DFT results

- WSeS in C2/m, sheet, 1 layer: PBE computed minimum direct band gap 1.720 eV; vs experimental value: WSeS (alloy, P63/mmc): optical gap = 1.77 eV (1 layer, micro-photoluminescence peak)
- MoVTaC2 in R3m: PET-OMat-S (machine-learned potential) (remark: without LO-TO splitting) highest phonon wavenumber at q = 0 (without LO–TO splitting) 664 cm-1
- Pb2Cs2Si4O11 in C2/m: r2SCAN ΔHf -2.53 eV/atom
- ThBi2O5 in C2/m: r2SCAN ΔHf -2.32 eV/atom